With r²SCAN+rVV10, we obtain for tetragonal NdRbTe4 (P4/nbm) (at 300 K) a frequency below which heat is carried in 100 nm grains (50%) of 38 cm-1 and a frequency below which heat is carried in 100 nm grains (90%) of 79 cm-1.

With HSE06 + SOC, we obtain for tetragonal ZnMg2N2 (I4/mmm) a undoped Seebeck coefficient (a, 900 K) of -165 μV/K and a undoped Seebeck coefficient (c, 900 K) of -424 μV/K.

Calculations on CaMn4O6 (P21) with r²SCAN+U yield a density of 4.81 g/cm³.

With r²SCAN with HSE06 band edges, we obtain for Nb3Pt in contact with AlP(001) (remark: this method failed its lab check) an electron barrier of 0.59 eV and a hole barrier of 1.67 eV.

Calculations on the (10-10) surface plane of hexagonal InHf2N (P6_3/mmc) (terminated by In (out of Hf2In), with 2 Hf (out of Hf2In) and 2 N beneath) with DFT-r2SCAN yield a surface energy of 1.5 J/m².

With PET-OMAD-S (machine-learned potential), we obtain for AlTa3C2 MAX phase (+1% uniaxial strain along [0001]) a volume of 13 Å³ per atom. As measured, unstrained AlTa3C2 (P63/mmc) has a volume of 13.32 Å³/atom (293 K, diffraction).

With DFT-r2SCAN, we obtain for orthorhombic BaSi (barium monosilicide) (Cmcm) a shear modulus of 21 GPa and a Young's modulus of 53 GPa.

Calculations on BaCu2Ge3O9·H2O (Cmcm) with DFT-r2SCAN yield an effective density of valence states at 300 K of 3.9e+20 per cm³, a distance to the next valence band of its spin of 0.00 eV and a distance to the valence top of the other spin of 0.39 eV.

With DFT-HSE06, we obtain for triclinic Cr5P4O16 (P-1) a volume of 12 Å³ per atom.

With r²SCAN+U, we obtain for monoclinic VMnO4 (Pc) a field gradient Vzz (Mn) of 2.34 ×10²¹ V/m², a field gradient's asymmetry (Mn) of 0.87, a quadrupole coupling size (Mn) of 18.6 MHz, a highest NQR line (Mn) of 5.03 MHz, a field gradient Vzz (V) of -6.64 ×10²¹ V/m² and a field gradient's asymmetry (V) of 0.93.

Calculations on defect chalcopyrite HgGa2S4 (I-4) with DFT-r2SCAN yield a rms displacement along one axis at 298 K (Hg) of 0.141 Å, a rms displacement along one axis at 298 K (Ga) of 0.104 Å and a rms displacement along one axis at 298 K (S) of 0.108 Å.

Calculations on orthorhombic Th3SeS2 (Immm) with DFT-r2SCAN yield a magnetic moment of 0.0 μB per atom.

Calculations on C11H11NOS2 (P-1) with r²SCAN+rVV10 yield a quadrupole coupling size (N) of 2.29 MHz and a highest NQR line (N) of 2.03 MHz.

With DFT-r2SCAN, we obtain for cubic ZrCu3LiTe4 (P-43m) (+1.2% shear strain between [001] and [110]) a computed band gap of 1.6 eV.

Calculations on rhombohedral Np3YCs4S8 (R-3m) with r²SCAN+rVV10 yield a field gradient Vzz (Y) of 2.19 ×10²¹ V/m² and a field gradient's asymmetry (Y) of 0.00.

Calculations on a neutral vacancy on the Si sublattice (V(Si)) in tetragonal Hf5Si4 (P4_12_12) (site 8b at 0.15 0.8 0.93, Si-rich) with DFT-r2SCAN yield a unrelaxed formation energy of 3.60 eV.

With r²SCAN+rVV10 shifted to the HSE06 gap, we obtain for trigonal Al2Ca2Se5 (P-3m1) a refractive index at 589 nm (across c) of 2.41 and a refractive index at 589 nm (along c) of 2.48.

Calculations on BaRh2InGa (P4/nmm) with DFT-r2SCAN yield a states at the Fermi level per eV per atom of its element (Ba 5d) of 0.33, a states at the Fermi level per eV per atom of its element (Rh 4d) of 0.45, a states at the Fermi level per eV per atom of its element (In 5s) of 0.10, a states at the Fermi level per eV per atom of its element (In 5p) of 0.32, a states at the Fermi level per eV per atom of its element (Ga 4s) of 0.056 and a states at the Fermi level per eV per atom of its element (Ga 4p) of 0.46.

Calculations on rhombohedral RaLi4As2 (R-3m) with DFT-r2SCAN yield a formation energy of -0.9 eV per atom.

With DFT-r2SCAN, we obtain for Sr3ZnPtO6 (R-3c) a volume of 14 Å³ per atom. As measured, it has a volume of 13.65 Å³/atom (293 K, diffraction).

With DFT-PBEsol, we obtain for TaW2Mn4B4 (I4/mmm) a formation energy of -0.4 eV per atom.

Calculations on tetragonal PbS2 (lead disulfide) (I4/mcm) with DFT-r2SCAN yield an electron effective mass of 0.20 electron masses.

Calculations on orthorhombic Zn3Cu4Ni (Immm) with DFT-r2SCAN yield a states at the Fermi level of 0.25 per eV per atom.

Calculations on monoclinic ZnCdNa4Si4O12 (C2) with DFT-r2SCAN yield a r2SCAN gap without the coupling of 4.11 eV.

Calculations on vanadium at the Sn position in orthorhombic SnBaS3 (Pnma) with DFT-HSE06 yield a transition level above valence band (+1/0) of 0.17 eV, a transition level below conduction band (+1/0) of 1.52 eV, a transition level above valence band (0/-1) of 0.83 eV and a transition level below conduction band (0/-1) of 0.85 eV.

Calculations on CrMnNi4Sn2 (R-3m) with DFT-r2SCAN yield a sizes of spin moments (with spin-orbit coupling, Cr) of 3.28 μB, a sizes of spin moments (with spin-orbit coupling, Mn) of 3.81 μB and a net spin moment (with spin-orbit coupling) of 8.37 μB per formula unit.

With DFT-PBEsol, we obtain for stannite HgCu2GeS4 (I-42m) (-1.5% uniaxial strain along [110]) a lowest optical phonon at the zone centre (negative if imaginary) of 43.78 cm⁻¹.

With r²SCAN with HSE06 band edges, we obtain for a P antisite on the Si site (P(Si)) in monoclinic KSi2P3 (C2/c) (site 8f at 0.22 0.44 0.63) a unpaired electrons (charge +1) of 0.00 and a unpaired electrons (charge 0) of 1.

With r²SCAN+U, we obtain for monoclinic TiNaCs2F6 (C2/m) (remark: has imaginary modes) a most imaginary phonon frequency of -103 cm-1, a highest phonon frequency of 553 cm-1 and a highest longitudinal phonon frequency at gamma of 553 cm-1.

With DFT-PBEsol, we obtain for C15 V2Ta (Fd-3m) (-3% uniaxial strain along [110], other dimensions held) (remark: without LO-TO splitting) a highest zone-center phonon of 395 cm⁻¹.

With DFT-PBEsol, we obtain for cubic Pb3CaF8 (Pm-3m) a static dielectric constant of 21.

Calculations on the InAlN (31.25% In)/InGaN (18.75% In) heterojunction, coherently strained to (0001)-oriented GaN with HSE06 + SOC yield an electron barrier from the first layer into the second of -0.325 eV, a computed first layer's gap of 2.908 eV and a computed second layer's gap of 2.385 eV.